formula	unit-cell volume (measured) [Å³]
TlTe (P42/nmc, Z = 32, diffraction)	2046
SrTb2O4 (orthorhombic Pnam, Pnma, Z = 4, 0.5 K, Pnam setting, neutron powder diffraction)	417.5